{"compound": "monoclinic Ba2ZnF7", "space_group": "C2/c", "method": "HSE06", "computed bandgap [eV]": 0.00}
{"compound": "trigonal Ba3Si6O9N4", "space_group": "P3", "method": "r²SCAN", "Raman shift of the strongest line [cm-1]": 290, "area percentage of the strongest Raman peak": 11, "absolute Raman efficiency of the dominant peak [×10⁻⁹ per cm per sr]": 17, "summed Raman efficiency ΣS_i (all peaks) [×10⁻⁹ per cm per sr]": 150, "directionally averaged high-frequency permittivity": 3.12}
{"compound": "tetragonal CdGeN2", "space_group": "I-42d", "system": "antimony substituting for germanium", "method": "DD-RSH-CAM", "(+/0) defect level above the top of the valence band [eV]": 2.23, "(+/0) defect level below the bottom of the conduction band [eV]": 0.02}
{"compound": "tetragonal CuSi2BAs4", "space_group": "I-4", "system": "temperature: 300", "method": "Boltzmann equation in PET-MAD, on a structure that the potential relaxed and DFT didn't", "wave-like tunneling fraction of κL at room temperature from the Boltzmann transport equation with a machine learning potential [%]": 0.34, "relative weight of the four-phonon channel in the scattering of phonons that carry heat, from MLIP-based Boltzmann transport at room temperature [%]": 9.1, "MFP below which phonons contribute 50% of κ_lat at room temperature (ML potential, BTE) [nm]": 253.7, "κ_lat (a axis, 300 K, MLIP-BTE) [W/(m K)]": 27.86, "lattice thermal conductivity κb at room temperature from BTE calculations with an ML potential [W/(m K)]": 27.86, "lattice thermal conductivity κL in the c direction at room temperature from the phonon BTE with a machine learning interatomic potential [W/(m K)]": 22.58}
{"compound": "Hg3CdS4", "space_group": "Pmn21", "system": "interstitial S, in the growth that favours it most", "method": "r2SCAN+rVV10 with HSE06 band edges", "remark": "further charges may be stable", "ΔEf(q = +4) with the Fermi energy at the VBM [eV]": 0.04, "ΔEf(q = +3) with the Fermi energy at the VBM [eV]": 0.17, "ΔEf(q = +2) with the Fermi energy at the VBM [eV]": 0.09, "ΔEf(q = +1) with the Fermi energy at the VBM [eV]": 0.68, "ΔEf(q = 0) with the Fermi energy at the VBM [eV]": 1.14}
{"compound": "monoclinic KClO3", "space_group": "P21/m", "method": "B3LYP", "computed bandgap [eV]": 7.54, "experiment": "band gap 8.0 eV (reflection and photoemission yield spectra)"}
{"compound": "orthorhombic Y7Co2S2", "space_group": "Imm2", "method": "r²SCAN", "fractional change in magnetic moment per fractional change in volume": 1.58}
{"compound": "cubic MgCd3O4", "space_group": "P-43m", "system": "fluorine substituting for oxygen, optimal growth conditions for forming the defect", "method": "r2SCAN with HSE06 band edges", "formation energy (EF = Eg/2) [eV]": -0.94}
{"compound": "NpO2F2", "space_group": "R-3m", "system": "+3% uniaxial strain along [11-20], other dimensions held", "method": "BEEF-vdW", "maximum spin magnetic moment on a single atom [Bohr magnetons]": 1.108, "total energy per atom referenced to zero strain [meV per atom]": 5.282, "uniaxial tensile stress (negative in compression) [GPa]": 3.659}
{"compound": "orthorhombic BaAg4Se3", "space_group": "Cmcm", "method": "r²SCAN", "per-atom electron population of the occupied Ag(4d) states": 9.8, "occupied Ag 4d band center relative to the valence band maximum [eV]": -4.14, "per-atom electron population of the occupied Ba(5p) states": 6.0, "occupied Ba 5p band center relative to the valence band maximum [eV]": -13.38, "per-atom electron population of the occupied Se(4p) states": 5.0, "occupied Se 4p band center relative to the valence band maximum [eV]": -2.63}
{"compound": "HfRhSi2", "space_group": "Pnma", "method": "r²SCAN", "distance between the nearest rhodium and silicon atoms [Å]": 2.39, "nearest-neighbour Si–Si distance [Å]": 2.43, "distance between the nearest hafnium and silicon atoms [Å]": 2.74}
{"compound": "Hf2RhPt", "space_group": "Pmc21", "method": "r²SCAN", "400–700 nm absorption cross section per volume of a sphere in water in the small-particle limit [μm²/μm³]": 12, "700–1350 nm absorption cross section per volume of a sphere in water in the small-particle limit [μm²/μm³]": 6.3}